DFT results

tetragonal BaN2Zr [P4/nmm, no. 129], Ba_Zr defect / r2SCAN with HSE06 band edges / (-1/-2) defect level above the top of the valence band: 1.40 eV / (-1/-2) defect level below the bottom of the conduction band: 0.67 eV
tetragonal CrNb2Pt9 [P4/mmm, no. 123] / DFT-r2SCAN / nearest-neighbour Nb–Pt distance: 2.71 Å / first-neighbor distance r(Pt–Pt): 2.78 Å / nearest-neighbour Cr–Pt distance: 2.80 Å
cubic Au2MnSn [Fm-3m, no. 225] / DFT (LDA) / cell volume per atom: 17 Å³/atom
TiTe3O8 [Ia-3] / DFT-HSE06 / cell volume per atom: 14 Å³/atom; vs measured: volume 13.71 Å³/atom (296 K, diffraction)
tetragonal Bi2CeO4Te [P4/mmm, no. 123] / r2SCAN+U / magnetic polarization J: 0.007 T / electron spin polarisation at εF: 80 %
tetragonal Mg6YZn2 [P4/mmm, no. 123] / DFT-r2SCAN / average QTAIM atomic volume of Y: 19.3 Å³ / average QTAIM atomic volume of Mg: 16.3 Å³ / average QTAIM atomic volume of Zn: 38.6 Å³
Mn2Rh2O7 [Fd-3m] / r2SCAN+U / Im ε_inter at ħω = 3 eV: 1.3 / Im ε_inter at ħω = 5 eV: 6.8
orthorhombic O6Pd2PtZn [Cmmm, no. 65], at 600 K / DFT-r2SCAN / upper cut-off frequency enclosing 50% of the integrated spectral thermal conductivity κ(ω) for 100 nm grains: 113 cm⁻¹ / upper cut-off frequency enclosing 90% of the integrated spectral thermal conductivity κ(ω) for 100 nm grains: 439 cm⁻¹
monoclinic MnO8P2Zn2 [P21/c, no. 14], at 300 K / r2SCAN+U / upper cut-off frequency enclosing 50% of the integrated spectral thermal conductivity κ(ω) for 100 nm grains: 59 cm⁻¹ / upper cut-off frequency enclosing 90% of the integrated spectral thermal conductivity κ(ω) for 100 nm grains: 190 cm⁻¹
monoclinic K2C4O2S2·2H2O [P21/c, no. 14] / r2SCAN+rVV10 / effective mass of holes at 3° to the c-axis: 0.37 m_e / effective hole mass parallel to b: 2.4 m_e / mh at 3° to the (100) plane normal: 6.6 m_e
orthorhombic sulfurous anhydride [Aea2, no. 41] / r2SCAN+rVV10 / nearest-neighbour S–O distance: 1.44 Å
monoclinic As3Sr2Zn2 [C2/m, no. 12], hole transport / r2SCAN + SOC (remark: The undoped crystal's own electrons and holes change the coefficient by 10 μV/K or more up to 10¹⁹ per cm³ at 600 K and up to 10¹⁹ at 900 K, and the second set's often at heavier doping and lower temperature too. Those values hang on the gap, and on giving electrons and holes the same relaxation time. r2SCAN usually makes a gap too narrow. HSE06 gives these bands a gap of 0.65 eV) / 600 K Seebeck coefficient when doped to 1e+18 carriers per cubic centimeter: 69 uV/K / 600 K Seebeck coefficient when doped to 1e+19 carriers per cubic centimeter: 311 uV/K / 600 K Seebeck coefficient when doped to 1e+20 carriers per cubic centimeter: 159 uV/K / 600 K Seebeck coefficient when doped to 1e+21 carriers per cubic centimeter: 15 uV/K